Simulation summary

With r2SCAN+rVV10, we obtain for beta-Ga2Se3 (space group Cc) an enthalpy of formation of -0.69 eV/atom. Measurements on Ga2Se3 (phase not stated) find a formation enthalpy of -406 kJ/mol.
With DFT-r2SCAN, we obtain for CsIn6Sn (space group R-3m) an enthalpy of formation of -0.14 eV/atom.
With DFT-r2SCAN, we obtain for a sheet of TaSTe (two layers, turned 180°, S over S) a DOS near EF (about ±0.2 eV) of 0.686 states/eV per atom.
With isotropic Eliashberg theory in PBEsol, we obtain for TaRu3H (space group Pm-3m) an isotropic Eliashberg Tc of 3.8 K.
Calculations on AlB2-type tantalum diboride with DFT-r2SCAN yield an enthalpy of formation of -0.68 eV/atom. In the lab, it shows a formation enthalpy of -52 kcal/mol (AlB2 type, 298 K).
Calculations on potassium plumbate (space group Cmc21) with DFT-HSE06 yield a cell volume per atom of 18.7 Å³ per atom. In experiments on K2PbO3 (P63/mcm), the volume is 15.87 Å³/atom (diffraction).
Calculations on Re5RuB2 (space group Cm) with DFT-r2SCAN yield a volumetric mass density of 17.87 g/cm^3, an energy relative to competing phases of 12 meV atom⁻¹, an E_coh of 7.26 eV/atom and a Fermi-level density of states of 0.42 per eV per atom.
With DFT-PBEsol, we obtain for NiAs-type scandium monotelluride (space group P63/mmc) (+2.4% uniaxial strain along [0001]) (remark: without LO-TO splitting) a top zone-centre optical mode of 228 1/cm.
With SCAN, we obtain for fluorite-type barium chloride a computed minimum direct band gap of 6.080 eV.
Calculations on PtSnO2 (space group R-3m) with WC yield a DOS near EF (about ±0.2 eV) of 0.453 states/eV per atom and an average Fermi velocity of 4.170 10⁵ m/s.
Calculations on TiWC2 (space group I41/amd) with DFT-r2SCAN yield a volumetric mass density of 10.46 g/cm^3, an energy relative to competing phases of 102 meV atom⁻¹, an E_coh of 7.47 eV/atom and a Fermi-level density of states of 0.38 per eV per atom.
With DFT-PBE, we obtain for Zr4CN3 (space group Pm-3m) a DOS near EF (about ±0.2 eV) of 0.300 states/eV per atom.
Calculations on rock-salt MgS (space group Fm-3m) (-1.5% uniaxial strain along [110]) with PBEsol on HSE06 bands + SOC yield a one-third of the trace of the electron mobility tensor at room temperature of 142.5 cm²/(V s), an electron mobility μe in the loading direction at room temperature of 136.8 cm²/(V s), a μn (⊥ stress, avg., 300 K) of 145.3 cm²/(V s), a μh (300 K, directional average) of 24.78 cm²/(V s), a 300 K mobility of holes in the loading direction of 47.79 cm²/(V s) and a mean transverse hole mobility μh (⊥ loading axis, T = 300 K) of 13.28 cm²/(V s).
Calculations on Ca(SCN)2 (space group C2/m) with r2SCAN+rVV10 yield a computed E_gap of 3.07 eV.
Calculations on TbScS3 (space group Pnma) with a symmetry test for piezoelectricity yield a maximum piezoelectric energy-harvesting FOM (e31,f)²/(ε_0ε_r) of 0.0 GPa, a hydrostatic piezoelectric coefficient dh of 0.0 pC/N, a highest piezoelectric charge constant in shear of 0.0 pC/N and a k²_max (thickness-shear mode) of 0.0 %.
With PET-OMAD-S (machine-learned potential), we obtain for gallium-I (-0.5% uniaxial strain along [100]) an E_strained − E_unstrained of 0.066 meV atom⁻¹ and a σ (uniaxial, tension positive) of -0.221 GPa.
Calculations on Tl2PdF4 (space group P4/mmm) with DFT-r2SCAN yield a volumetric mass density of 6.81 g/cm^3, an energy relative to competing phases of 27 meV atom⁻¹ and an E_coh of 3.40 eV/atom.
Calculations on zinc aluminum telluride (space group I-4) with HSE06@PBE yield a computed E_gap of 2.23 eV.
With diffusion Monte Carlo on cohesion (with LDA's fixed nodes), we obtain for Be2C (space group Fm-3m) a DMC atomization energy per atom of 5.04 eV/atom. When it is measured, the cohesive energy is 5.12 eV per atom (cubic, atomization energy from thermochemical data at 298 K).
With HSE06@PBE, we obtain for ordered KCl0.5Br0.5 (space group R-3m) a computed minimum direct band gap of 5.709 eV.
With DFT-r2SCAN, we obtain for ScPt4Cd (space group F-43m) a volumetric mass density of 14.93 g/cm^3, an energy relative to competing phases of 142 meV atom⁻¹, an E_coh of 5.37 eV/atom and a Fermi-level density of states of 0.35 per eV per atom.
Calculations on CsZnAuCl4 (space group C2) with an optimally tuned hybrid (PBE-based) yield a SR exact-exchange weight from optimal tuning of 39.9 % and a ⟨r²⟩ − ⟨r⟩² of the Wannier function used for tuning of 2.20 Å².
Calculations on α-Ti (space group P63/mmc) (-1.6% biaxial strain in the (0001) plane) with WC (remark: without LO-TO splitting) yield a top zone-centre optical mode of 198 1/cm.
Calculations on spinel HgAl2Se4 with DFT-HSE06 yield a computed E_gap of 1.44 eV.